First-principles data

alpha-Cs3Sb2Cl9 (#164) by r²SCAN+rVV10 => volume 32.1 Å³ per atom [measured: Cs3Sb2Cl9 (P321): volume 33.68 Å³/atom (diffraction)]
BeWO4 (#141) by DFT (r2SCAN) => volume 9.0 Å³ per atom
YNi2P2 (I4/mmm) by DFT (PBEsol) => volume 13.6 Å³ per atom
orthorhombic SiS2 (#72), ε_biax = -1.2% in the (100) plane by PBE+D3(BJ) => volume 23.2 Å³ per atom [measured: unstrained SiS2 (Ibam): volume 24.96 Å³/atom (diffraction)]
hexagonal LiO, external pressure of 6 GPa by PET-MAD-S 1.6+D3(BJ) (machine-learned potential) => volume 7.2 Å³ per atom [measured: LiO (P63/mmc) at ambient pressure: volume 8.47 Å³/atom (diffraction)]
antiperovskite Ca3SbN by hybrid DFT (HSE06) => volume 22.8 Å³ per atom [measured: volume 22.87 Å³/atom (diffraction)]
MoCu (P4/mmm) by DFT (r2SCAN) => volume 13.5 Å³ per atom
FeSiO3 (#2) by r²SCAN+U => volume 9.2 Å³ per atom [measured: FeSiO3 (Pbca): volume 10.94 Å³/atom (diffraction)]